Calculated properties

formula; symmetry; case; measured; method; remark; result
amorphous As38Ge31Se31; -; -; -; r²SCAN+rVV10; a learned potential made the glass; mass density ρm 4.73 g/cm3
ZrSiTe (zirconium silicon telluride); P4/nmm; -; -; r²SCAN; -; bulk resistivity at room temperature 19 μΩ cm
TiMoC; I4₁md; vanadium-for-molybdenum substitution, 1 in every 10 substituted; -; r²SCAN; -; ΔE_sub -0.5 eV
Pd₂PtAu₂; R-3m; -; -; r²SCAN; -; "4d-projected electron count per Pd site in the occupied bands 9.3; Pd 4d-band center vs. EF (occupied states) -2.39 eV; 5d-projected electron count per Pt site in the occupied bands 8.9; Pt 5d-band center vs. EF (occupied states) -3.06 eV; 5d-projected electron count per Au site in the occupied bands 9.7; Au 5d-band center vs. EF (occupied states) -4.22 eV"
Sr5W3O14; Cc; -; -; r²SCAN; -; "hull distance 68 meV atom⁻¹; atomisation energy per atom 6.18 eV/atom; crystallographic density Dx 6.39 g/cm3; formation energy E_f calculated with spin–orbit coupling (SOC) -2.873 eV/atom"
SrPtSb; I4₁md; -; -; r²SCAN+rVV10; -; "5d-projected electron count per Pt site in the occupied bands 9.3; Pt 5d-band center vs. EF (occupied states) -3.03 eV; 5s-projected electron count per Sb site in the occupied bands 1.7; Sb 5s-band center vs. EF (occupied states) -9.70 eV; 5p-projected electron count per Sb site in the occupied bands 4.0; Sb 5p-band center vs. EF (occupied states) -2.91 eV"
Sr4PbI4; C2/m; at 300 K; -; r²SCAN+rVV10; -; "lattice thermal conductivity along the a axis within a single 100 nm grain 0.46 W/(m K); lattice thermal conductivity along the b axis within a single 100 nm grain 0.98 W/(m K); phonon thermal conductivity in the c direction inside one 100 nm grain 0.61 W/(m K)"
HfPdCu(112) slab; I4mm; -; -; r²SCAN; -; specific surface energy 2.0 J m⁻²
BaMoO₃(100)/Ba₂HfS₄(001); -; -; -; r²SCAN+rVV10; -; "shortest nearest-neighbour distance across the interface 2.41 Å; dipole potential step across the interface -0.12 eV"
Cs₂ZrBr₂F₄; I4/mmm; -; -; r²SCAN+rVV10 shifted to the HSE06 gap; -; "refractive index at 589 nm (E ⊥ c) 1.64; refractive index nc at 589 nm 1.75"
NiInGaF₆; P312; for T = 300 K; -; r²SCAN+U; -; "median group velocity of heat-carrying phonons along the direction of lowest thermal conductivity 1.0 km s⁻¹; median relaxation time τ of the heat carriers in the most thermally resistive direction 2.4 ps"
SrRhSi₂; P2₁/m; -; -; r²SCAN; -; "real part of the dielectric constant at a wavelength of 633 nm 3.7; optical dielectric constant (imaginary part, 633 nm) 17"
Ca₃YSb₂; Immm; -; -; r²SCAN+rVV10; -; "elastic stiffness C44 25.7 GPa; elastic stiffness C55 27.6 GPa; elastic stiffness C66 35.4 GPa"
RbO₂Cl; Cmcm; -; -; AK13; -; "direction-averaged optical dielectric constant 2.211; polarization-averaged long-wavelength refractive index 1.487"
orthorhombic zirconium tungsten phosphate; -; oxygen vacancy (VO), 8d site (0.03, 0.17, 0.42); -; r²SCAN with HSE06 band edges; further charges may be stable; "(2+/0) transition level above the valence band 3.12 eV; (2+/0) transition level below the conduction band 2.15 eV"
amorphous Co₂₂Fe₄₈P₂₅Si₅; -; -; -; r²SCAN; a learned potential made the glass; mass density ρm 7.09 g/cm3
GdAl0.25Ga0.75O3; Pnma; random alloy; -; r²SCAN; -; "mixing enthalpy ΔH_mix 4.6 meV atom⁻¹; regular-solution coefficient of the mixing energy 0.123 eV per shared site; net spin magnetic moment per atom 0.00 μB/atom; crystallographic density Dx 7.97 g/cm3; excess volume relative to Vegard's law 0.1 %"
CuZn2InSe4; I-42m; In on Zn's site, in the growth that favours it most; -; r²SCAN with HSE06 band edges; -; "formation energy (charge +1, Fermi level at VBM) -0.69 eV; formation energy (charge 0, Fermi level at VBM) 0.73 eV"
In(SeO₃)(OH); P-1; -; -; r²SCAN with spin–orbit coupling; -; "SOC-induced valence-band spin splitting 0.00 meV; k-linear spin-splitting coefficient of the valence band 0.00 eV Å; conduction-electron spin splitting 0.00 meV; spin-splitting strength α in the conduction band 0.00 eV Å"
orthorhombic Ca₃Mn₂O₇; Cmc2₁; -; -; r²SCAN+U; -; "relative change in cell parameter a (%) for a relative volume change of 1% 0.26; axial strain εb (%) at a volume strain of 1% 0.35; axial strain εc (%) at a volume strain of 1% 0.39"
Pb3Se2At2; C2/m; -; -; r²SCAN+rVV10 shifted to the HSE06 gap; -; "refractive index n for 589 nm light polarised at 48° to the c axis 3.87; refractive index at 589 nm in a direction 39° from the a axis 4.03; n (E ∥ b, λ = 589 nm) 4.22"
CaMg₅As₄; P-3m1; -; -; r²SCAN; without LO-TO splitting; highest-frequency Γ mode without LO–TO splitting 289 cm^-1
PbI₂ (lead iodide); -; 2D slab, in-plane εxx = εyy = +0.5%; -; PET-OMat-S (machine-learned potential); -; "strain energy per atom 0.173 meV atom⁻¹; average in-plane stress (tensile positive) 0.088 N/m"
Nb₂CAs MAX phase; -; -; bulk modulus 224 GPa (MAX phase); vdW-DF-cx; -; bulk elastic modulus 220 GPa
trigonal barium disilicide; -; -; volume 25.20 Å³/atom (diffraction); MS1; -; volume 26 Å3/atom
Fe2P2O7; P21/c; -; -; HSE06; -; calculated minimum direct band gap 4.04 eV
WRh3Ir2; Pmmn; -; -; r²SCAN; -; "5d-projected electron count per W site in the occupied bands 4.8; W 5d-band center vs. EF (occupied states) -3.56 eV; 4d-projected electron count per Rh site in the occupied bands 8.2; Rh 4d-band center vs. EF (occupied states) -3.36 eV; 5d-projected electron count per Ir site in the occupied bands 7.8; Ir 5d-band center vs. EF (occupied states) -3.78 eV"
Sr₃ZnIn; Cmcm; -; -; r²SCAN; -; "unscreened Drude ħω_p 2.61 eV; minimum unscreened plasma energy over polarizations 2.48 eV; lowest plasmon energy ħω_pl 9.27 eV; localized surface plasmon resonance quality factor −ε1/ε2 at 633 nm 0.88; solar absorptance αs (opaque) 36 %; visible light transmittance of a 10 nm film 46 %"
VNi₂Al₃; P4/mmm; -; -; PET-OMat-S (machine-learned potential); -; "elastic stiffness coefficient c44 125.5 GPa; polycrystalline Poisson's ratio ν (Hill average) 0.289; polycrystalline longitudinal sound velocity 6.802 km s⁻¹; transverse wave speed cT in a polycrystalline solid 3.708 km s⁻¹; Debye temperature derived from elastic moduli 526.6 K"
Na₂Mg(CO₃)₂(01-15) slab; R-3; outermost layer O, subsurface O and O; -; r²SCAN; -; "height of occupied surface states above the valence-band maximum (VBM) 0.42 eV; direction-averaged surface stress (tensile positive) 0.5 N/m"
MgIn4Ga; C2/m; -; -; r²SCAN; -; "unscreened Drude ħω_p 8.59 eV; minimum unscreened plasma energy over polarizations 8.34 eV; lowest plasmon energy ħω_pl 11.55 eV; localized surface plasmon resonance quality factor −ε1/ε2 at 633 nm 2.5; solar absorptance αs (opaque) 10 %; visible light transmittance of a 10 nm film 13 %"
Ba₂CoGe₂O₇; P-42₁m; -; -; r²SCAN+U; -; "hull distance 0.0 meV atom⁻¹; crystallographic density Dx 5.00 g/cm3"